First-principles data

1. monoclinic CsSnCl3 in P21/c: PBEsol calculated min. direct gap 2.402 eV [observed: optical gap = 3.33 eV (at room temperature, by UV-visible absorption spectroscopy, on a powder)]